## Tl4CdTe3 in I4/mcm
r²SCAN results
density: 8.66 g/cm³
cohesive energy: 2.37 eV/atom
states at Fermi level: 0.046 per eV per atom

## TiNiGe half-Heusler
PBEsol results
lowest optical phonon at the zone centre (negative if imaginary): 245.9 cm⁻¹
mean electronic relative permittivity: 21.69
mean lattice thermal conductivity at 300 K: 24.50 W/(m K)
mean lattice thermal conductivity at 300 K with a single isotope of each element: 27.44 W/(m K)
long-wavelength refractive index (mean over directions): 4.657
birefringence (extraordinary less ordinary index): 0.000

## hexagonal ytterbium carbide YbC6 in P63/mmc
r²SCAN results
density: 5.68 g/cm³
energy above competing phases: 60 meV/atom
cohesive energy: 6.88 eV/atom
states at Fermi level: 0.25 per eV per atom

## trigonal lanthanum aluminum germanide LaAl2Ge2 in P-3m1
PBEsol results
lattice constant a: 4.282 Å
lattice constant c: 6.931 Å
density: 5.102 g/cm³
mean distance to the nearest neighbour: 2.662 Å
shortest distance from La to its first shell of neighbours: 3.095 Å
longest distance from La to its first shell of neighbours: 3.095 Å
observed: a = 4.297, c = 7.013 Å (powder, X-ray diffraction)

## B2 PdCu in Pm-3m, ε_biax = +2.4% in the (001) plane
r²SCAN results
resistivity times mean free path, ρλ (along c): 9.908 10⁻¹⁶ Ω m²
energy relative to the unstrained cell: 4.944 meV/atom
mean in-plane stress, positive in tension: 2.433 GPa

## tetragonal MnFeCo intermetallic in P4/nmm
r²SCAN results
volume: 12.1 Å³ per atom

## orthorhombic LaRuSn intermetallic in Pnma
r²SCAN results
density: 8.28 g/cm³
energy above competing phases: 13 meV/atom
cohesive energy: 5.11 eV/atom
states at Fermi level: 0.49 per eV per atom

## orthorhombic Na2Au3 intermetallic in Immm, (100) slab, 9.5 Å thick layer
LDA results
work function: 4.23 eV

## hcp Cd, under 1 GPa
PBEsol results
lattice constant a: 2.998 Å
lattice constant c: 5.255 Å
density: 9.126 g/cm³
mean distance to the nearest neighbour: 2.998 Å
shortest distance from Cd to its first shell of neighbours: 2.998 Å
longest distance from Cd to its first shell of neighbours: 3.146 Å
observed: Cd (hcp, P63/mmc) at ambient pressure: a = 2.98, c = 5.62 Å (298 K); Cd (hexagonal, P63/mmc) at ambient pressure: density = 8.6 g/cm³

## rhombohedral CsRbO6Br2 in R3m
HSE06@PBE results
computed band gap: 5.40 eV

## 4H polytype of SiC containing 10^20.25 Al dopant atoms/cm³ after 2200 °C growth in a 10^−3 bar hydrogen ambient with anion share 1 followed by annealing at 1250 °C
HSE06 defect energies in mass action results
remark: hydrogen from H2 or its compound with the anion, whichever gives it the lower chemical potential; in holes, at the solubility limit
log10 of the doping limit per cm³: 19.38

## orthorhombic AgMoO2(AsO4) in P212121
r2SCAN with independent particles and HSE06's gap, where absorption reaches 1 per μm results
photon energy at which absorption reaches 1 per μm: 3.06 eV